Simulation summary

Within r2SCAN, La₂ScGe₂ in P4/mbm, No. 127 is found to have an enthalpy of formation of -0.88 eV/atom.
Within r2SCAN+rVV10, ZnScInTe₃ in Cmcm, No. 63 is found to have an electron DOS effective mass of 1.6 m₀, a NC (300 K) of 5e+19 cm^-3, a gap to the next-higher conduction band of 0.11 eV, a mh* of 0.48 m₀, an effective hole mass for density of states calculations of 1.1 m₀ and a hole effective density of states (Nv) at 300 K of 2.8e+19 cm^-3.
Ca3Zn4Ga4 in Immm was studied in r2SCAN (remark: metallic, and in good metals electrons carry most of the heat), where its K/μ equals 1.79, its compressional wave velocity equals 4.36 km s⁻¹, its shear wave velocity equals 2.46 km s⁻¹, its Debye-averaged speed of sound equals 2.74 km s⁻¹, its ΘD equals 298 K and its theoretical minimum κL equals 0.69 W m⁻¹ K⁻¹.
CaLa₂O₄ in Pnma, No. 62 was studied in r2SCAN + spin-orbit coupling, where its SOC-induced valence-band spin splitting equals 0.00 meV, its coefficient α of the SOC-induced valence-band spin splitting equals 0.00 eV Å, its SOC-induced conduction-band spin splitting equals 0.00 meV and its spin-splitting coefficient α for conduction electrons equals 0.00 eV Å.
Within r2SCAN+U, monoclinic BiCrO₃ (300 K) is found to have an intragranular κ_lat along the a axis (grain size 100 nm) of 2.5 W m⁻¹ K⁻¹, a κL along b in a single 100 nm grain of 2.7 W m⁻¹ K⁻¹ and a c-axis κph within one 100 nm crystallite of 2.2 W m⁻¹ K⁻¹.
Ba₃Ge₄P₆ in P2₁/m, No. 11 was studied in r2SCAN+rVV10 (remark: has imaginary modes; without LO-TO splitting), where its maximum zone-center phonon frequency (no LO-TO splitting) equals 376 1/cm.
Ni₃Ir in Cmmm, No. 65 was studied in r2SCAN, where its d ln M/d ln V equals 1.24 and its bulk modulus equals 245 GPa.
Within rVV10, Ga₄Te₃Se in P3m1, No. 156 (applied [0001]–[11-20] shear of +0.75%) is found to have a lowest optical phonon frequency at Γ (imaginary shown as negative) of 16.74 1/cm.
Within r2SCAN with HSE06 band edges, O on N's site in orthorhombic BeSiN2 in Pna21 (site 4a at 0.08 0.13 0.38) is found to have a full width at half maximum of the emission band at 300 K for hole capture at charge -1 of 0.92 eV.
Within GAM, wurtzite GaN (under biaxial strain of +3% in the (10-10) plane) is found to have a strain energy of 21.18 meV/atom and a mean biaxial stress (tension positive) of 9.156 GPa.
Ag8ZnGa2 in C2/m was studied in r2SCAN, where its absorptive part of the interband relative permittivity at 3 eV equals 6.4 and its absorptive part of the interband relative permittivity at 5 eV equals 3.5.
Fe(TeO3)F in P21/c was studied in r2SCAN+U, where its root-mean-square displacement of oxygen atoms along a at 298 K equals 0.104 angstrom, its r.m.s. amplitude of vibration of oxygen parallel to the b axis at 298 K equals 0.104 angstrom, its u_rms of O along c at 298 K equals 0.091 angstrom, its root-mean-square displacement of fluorine atoms along a at 298 K equals 0.094 angstrom, its r.m.s. amplitude of vibration of fluorine parallel to the b axis at 298 K equals 0.097 angstrom and its u_rms of F along c at 298 K equals 0.109 angstrom.
Nd₃Au₆Sn₅ in Pmmn, No. 59 was studied in r2SCAN, where its average net Bader charge per Nd atom equals 1.59 e, its average net Bader charge per Au atom equals -0.93 e and its average net Bader charge per Sn atom equals 0.16 e.
Within r2SCAN+U, K₃Mg₂CoF₉ in P-3m1, No. 164 is found to have a principal EFG component Vzz at the Mg site of 0.014 ×10²¹ V/m², an EFG asymmetry (Mg) of 0.00, a Mg NQCC (absolute value) of 0.069 MHz, a frequency of the uppermost Mg NQR line of 0.021 MHz, a principal EFG component Vzz at the Co site of 9.72 ×10²¹ V/m² and an EFG asymmetry (Co) of 0.00.
Within LDA, the (100) surface of YHfSb in P4/nmm (8.5 Å film) is found to have a WF of 3.43 eV.
Within r2SCAN, Hf3GeO8 in I-42m is found to have a largest longitudinal-mode acousto-optic figure of merit of 0.68 10⁻¹⁵ s³/kg, a highest value of the Brillouin figure n⁷p²/(ρv) of 9.0 10⁻⁹ m² s/kg, a pressure coefficient of the mean refractive index of -0.16 10⁻³ per GPa and a largest stress-optical coefficient of 3.99 per TPa.
Within r2SCAN+DMFT at 600 K with a fixed double counting, Hf₂Mn₄InGa₂C₃ in Cmcm, No. 63 (double counting: fixed, bands: r2scan, kelvin: 600) is found to have a magnetic-ion PDOS normalized to the total DOS at the poorer DMFT gap edge (0 when the gap is absent or determined by a wide band) of 0.00 %.
Within WC, Ni₃Si in Pm-3m, No. 221 is found to have an average DOS within approximately ±0.2 eV of the Fermi level of 0.555 states/eV per atom and a mean Fermi speed of 1.506 10⁵ m/s.
HfRuTe in F-43m (at 300 K) was studied in r2SCAN, where its phonon frequency below which 50% of the heat is carried for a grain size of 100 nm equals 95 1/cm and its phonon frequency below which 90% of the heat is carried for a grain size of 100 nm equals 156 1/cm.
Fm-3m MgO(100) on F-43m InP(100) was studied in r2SCAN+rVV10, where its work of separation W_sep equals 0.694 J/m², its minimum distance across the interface d_min equals 2.28 angstrom and its interfacial dipole energy equals -1.21 eV.
LaRh₅SbP₂ in P4/mmm, No. 123 was studied in r2SCAN, where its principal EFG component Vzz at the La site equals 6.38 ×10²¹ V/m², its EFG asymmetry (La) equals 0.00, its La NQCC (absolute value) equals 31.8 MHz, its frequency of the uppermost La NQR line equals 6.80 MHz, its principal EFG component Vzz at the Sb site equals -3.67 ×10²¹ V/m² and its EFG asymmetry (Sb) equals 0.00.
Within r2SCAN, Fe₃Ge in Pm-3m, No. 221 is found to have a maximum atomic magnetic moment μ_max of 2.73 Bohr magnetons, a spontaneous magnetization of 1.85 T, an absolute value of the spin polarization at EF of 19 % and an E(lowest non-FM order) − E(FM) of 157 meV per magnetic atom. Experimentally, it has an ordered moment of 2.2 μB (for Fe, by magnetisation measurements) and a saturation moment per atom of 1.65 μB (cubic).
Within HSE06, B₁₇H₁₇S₂ in P-1, No. 2 is found to have a computed electronic band gap of 3.90 eV.
Within LDA, CsZn₄Bi₂As in P4/mmm, No. 123 is found to have a lowest optical phonon frequency at Γ (imaginary shown as negative) of -55.45 1/cm.
CaTaSbO6 in P-31c (at 600 K) was studied in r2SCAN, where its phonon frequency below which 50% of the heat is carried for a grain size of 100 nm equals 73 1/cm and its phonon frequency below which 90% of the heat is carried for a grain size of 100 nm equals 218 1/cm.
Mn₂AuC in R-3m, No. 166 was studied in PBEsol, where its average DOS within approximately ±0.2 eV of the Fermi level equals 0.678 states/eV per atom, its mean Fermi speed equals 2.953 10⁵ m/s, its spin polarisation in the vicinity of the Fermi level equals -10.74 % and its largest atomic spin magnetic moment equals 2.222 Bohr magnetons.
Within r2SCAN, the CoRu₃Sb₉Te₃ (10-11) surface in R-3, No. 148 (non-spin-polarized) is found to have an E_surf of 0.77 J/m².
Within optB88-vdW, A15 V₃Si in Pm-3n, No. 223 is found to have a length of lattice vector a of 4.694 angstrom. When it is measured, a = 4.71 Å (A15, Cr3Si type).
K₃(S₂O₇)(HSO₄) in P2₁/c, No. 14 was studied in r2SCAN, where its minimum hydrogen–oxygen bond distance d_min equals 1.01 angstrom, its minimum sulfur–oxygen bond distance d_min equals 1.45 angstrom and its minimum potassium–oxygen bond distance d_min equals 2.68 angstrom.
A sheet of Ge2Te3 in R-3m (1 layer) was studied in LDA, where its cleavage energy equals 0.37 J/m².
Within TPSSh, NiV₂O₆ in C2/m, No. 12 is found to have a computed electronic band gap of 2.28 eV.
Within r2SCAN+rVV10, CsPa₂Br₈ in P-1, No. 2 is found to have an electron effective mass along [1−10] of 2.8 m₀.